Within hybrid DFT (HSE06), Ba6ZrSe2S6 (Fm-3m) is found to have a computed band-gap energy of 3.11 eV.

MgGa2Se2Te2 (C2) ((100) biaxial strain, ε = -1%) was studied in hybrid DFT (HSE06), where its computed band-gap energy equals 2.37 eV.

Within r²SCAN+U, CaCu3Ga2Ta2O12 (Pn-3) is found to have a computed band-gap energy of 2.28 eV.

Within RPBE, half-Heusler yttrium platinum antimonide is found to have a computed band-gap energy of 0.00 eV. When it is measured, the band gap is 0.16 eV (high-temperature resistivity).

Ta3Ge4Si2 (C222) was studied in AM05, where its computed band-gap energy equals 0.00 eV.

Within hybrid DFT (HSE06), Na2Ni3Se4 (Fmmm) is found to have a computed band-gap energy of 1.09 eV.

C2N2S (Cmce) was studied in DSH, where its computed band-gap energy equals 7.59 eV.

Within hybrid DFT (HSE06), ordered Mg0.6Hg0.4Te (I-4m2) is found to have a computed band-gap energy of 1.45 eV.

Within hybrid DFT (HSE06), MgAlC (R-3m) is found to have a computed band-gap energy of 0.00 eV.

RuIn3 (P4_2/mnm) ((110) biaxial strain, ε = +1%) was studied in CAM-B3LYP, where its computed band-gap energy equals 2.86 eV.

TaNbVRu (F-43m) was studied in DFT (r2SCAN), where its computed band-gap energy equals 0.00 eV.

Within hybrid DFT (HSE06), BaAs (P-6m2) is found to have a computed band-gap energy of 0.88 eV.

Within PBEsol+SOC, Ni2AgCu2In (P-6m2) is found to have a computed band-gap energy of 0.00 eV.

zirconium disulfide (R-3m) (under biaxial strain of +1% in the (0001) plane, other dimensions fixed) was studied in vdW-DF-cx, where its computed band-gap energy equals 0.97 eV. In experiments on unstrained ZrS2 (phase not stated), the band gap is 1.7 eV (bulk).

Within hybrid DFT (HSE06), calcium cyanate (R3c) is found to have a computed band-gap energy of 5.23 eV.

Ga2Se3S2 (Cm) was studied in hybrid DFT (HSE06), where its computed band-gap energy equals 2.78 eV.